[r2SCAN] CdSnAsP (space group I212121): shear modulus of elasticity = 28 GPa, Young's modulus of elasticity = 74 GPa
[r2SCAN+rVV10] Pb3HfSn2O9 (space group P-3): shear modulus of elasticity = 28 GPa, Young's modulus of elasticity = 70 GPa
[r2SCAN+rVV10] AgInGa4Te8 (space group C2): shear modulus of elasticity = 18.4 GPa, Young's modulus of elasticity = 46.7 GPa, Poisson coefficient = 0.27, density ρ = 5.71 g/cm³, bulk modulus B = 33.5 GPa, A_U = 0.88
[r2SCAN] FeB-type HfSi (space group Pnma): shear modulus of elasticity = 104 GPa, Young's modulus of elasticity = 255 GPa, Poisson coefficient = 0.23, density ρ = 10.1 g/cm³, bulk modulus B = 159 GPa, A_U = 0.37 [lab value: density = 10.27 g/cm³ (FeB type)]
[r2SCAN] B4C (space group Cm): shear modulus of elasticity = 212 GPa, Young's modulus of elasticity = 494 GPa [lab value: B4C (R-3m): shear modulus = 188 GPa (ceramic, hot-pressed, 99.6% dense, resonance frequency); B4C (rhombohedral, R-3m): Young's modulus = 450 GPa (293 K)]
[r2SCAN+rVV10] BaSeS (space group Cccm): shear modulus of elasticity = 21.0 GPa, Young's modulus of elasticity = 54.5 GPa, Poisson coefficient = 0.30, density ρ = 4.50 g/cm³, bulk modulus B = 44.6 GPa, A_U = 1.1
[r2SCAN] SrRh6B4 (space group P6/mmm): shear modulus of elasticity = 92.8 GPa, Young's modulus of elasticity = 240 GPa
[r2SCAN+U] BaCoF4 (space group Cc): shear modulus of elasticity = 26.2 GPa, Young's modulus of elasticity = 68.9 GPa, Poisson coefficient = 0.31, density ρ = 5.04 g/cm³, bulk modulus B = 57.1 GPa, A_U = 0.81 [lab value: BaCoF4 (Cmc21): density = 4.98 g/cm³ (single crystal)]
[r2SCAN+rVV10] SiS (space group Cmcm): shear modulus of elasticity = 22 GPa, Young's modulus of elasticity = 54 GPa
[r2SCAN] SrGa2O4 (space group Pnma): shear modulus of elasticity = 89 GPa, Young's modulus of elasticity = 228 GPa
[r2SCAN] Sr3Ni4P4 (space group Immm): shear modulus of elasticity = 53.0 GPa, Young's modulus of elasticity = 134 GPa, Poisson coefficient = 0.26, density ρ = 5.36 g/cm³, bulk modulus B = 93.7 GPa, A_U = 0.15
[r2SCAN] Rh3Sn7 (space group Im-3m): shear modulus of elasticity = 49.5 GPa, Young's modulus of elasticity = 129 GPa, Poisson coefficient = 0.31, density ρ = 9.07 g/cm³, bulk modulus B = 111 GPa, A_U = 0.12
[r2SCAN+U] Cu3Fe8AlO16 (space group P-4m2): shear modulus of elasticity = 50 GPa, Young's modulus of elasticity = 138 GPa
[r2SCAN] NaCu3F7 (space group C2/c): shear modulus of elasticity = 29.8 GPa, Young's modulus of elasticity = 78.4 GPa, Poisson coefficient = 0.32, density ρ = 4.41 g/cm³, bulk modulus B = 66.0 GPa, A_U = 0.89
[r2SCAN] CaPt2AuO6 (space group Cmmm): shear modulus of elasticity = 53 GPa, Young's modulus of elasticity = 146 GPa
[r2SCAN+rVV10] SnBi2Sb (space group R-3m): shear modulus of elasticity = 24.0 GPa, Young's modulus of elasticity = 62.9 GPa, Poisson coefficient = 0.31, density ρ = 8.76 g/cm³, bulk modulus B = 56.2 GPa, A_U = 4.4
[r2SCAN] ScC (space group Pnma): shear modulus of elasticity = 103 GPa, Young's modulus of elasticity = 254 GPa
[r2SCAN+U] Rb2NpO4 (space group I4/mmm): shear modulus of elasticity = 26 GPa, Young's modulus of elasticity = 69 GPa
[r2SCAN] Ti6NS2 (space group C2/m): shear modulus of elasticity = 86.7 GPa, Young's modulus of elasticity = 222 GPa, Poisson coefficient = 0.28, density ρ = 4.97 g/cm³, bulk modulus B = 163 GPa, A_U = 1.2
[r2SCAN] Y3Mg3Ir2Cu (space group P-62m): shear modulus of elasticity = 33.8 GPa, Young's modulus of elasticity = 89.7 GPa, Poisson coefficient = 0.33, density ρ = 7.05 g/cm³, bulk modulus B = 86.6 GPa, A_U = 0.19
[r2SCAN] Ni2B (space group C2/m): shear modulus of elasticity = 99.5 GPa, Young's modulus of elasticity = 262 GPa, Poisson coefficient = 0.31, density ρ = 8.00 g/cm³, bulk modulus B = 234 GPa, A_U = 0.59 [lab value: Ni2B (CuAl2 type, I4/mcm): density = 7.9 g/cm³; Ni2B (I4/mcm): bulk modulus = 236.8 GPa (powder, high-pressure X-ray diffraction)]
[r2SCAN] LaYCu6Ga4Rh4O24 (space group Fd-3): shear modulus of elasticity = 103 GPa, Young's modulus of elasticity = 268 GPa
[r2SCAN] RhPtZnGa (space group Pmmm): shear modulus of elasticity = 75.5 GPa, Young's modulus of elasticity = 201 GPa, Poisson coefficient = 0.33, density ρ = 13 g/cm³, bulk modulus B = 202 GPa, A_U = 0.86
[r2SCAN] Mg2Pd2In (space group P4/mbm): shear modulus of elasticity = 27.2 GPa, Young's modulus of elasticity = 74.0 GPa, Poisson coefficient = 0.36, density ρ = 7.00 g/cm³, bulk modulus B = 82.6 GPa, A_U = 1.9